DFT results

AsInSeZn (R3m) by HSE06 → computed smallest valence-to-conduction band separation at the same k-point 1.02 eV
C$_{16}$H$_{18}$O$_{2}$ (C2/c) by r2SCAN+rVV10 → computed smallest valence-to-conduction band separation at the same k-point 3.73 eV
potassium calcium bromide (KCaBr$_{3}$) (Pnma) by HSE06 → computed smallest valence-to-conduction band separation at the same k-point 5.98 eV, computed band gap with SOC 5.81 eV, computed direct band gap with SOC 5.81 eV
RbBeGaBr4 (P21/m) by HSE06 → computed smallest valence-to-conduction band separation at the same k-point 4.04 eV, computed band gap with SOC 3.97 eV
CuO$_{4}$P (Pnma) by HSE06 → computed smallest valence-to-conduction band separation at the same k-point 1.35 eV, computed band gap with SOC 1.35 eV, computed direct band gap with SOC 1.35 eV
monoclinic hafnium dioxide by GW (G₀W₀@r2SCAN) → computed smallest valence-to-conduction band separation at the same k-point 6.27 eV, renormalisation factor Z at the valence-band maximum 0.78, QP weight at the CBM 0.83, computed band gap with SOC 6.19 eV, computed direct band gap with SOC 6.26 eV; vs experiment: smallest direct gap = 5.61 eV (monoclinic, powder, 300 K, diffuse reflectance), band gap = 5.8 eV (monoclinic)
AlBiGa$_{2}$Se$_{6}$ (C2/c) by HSE06 → computed smallest valence-to-conduction band separation at the same k-point 2.32 eV, computed band gap with SOC 1.88 eV, computed direct band gap with SOC 1.97 eV
In$_{2}$Na$_{2}$O$_{6}$Rh (C2/m) by HSE06 → computed smallest valence-to-conduction band separation at the same k-point 1.64 eV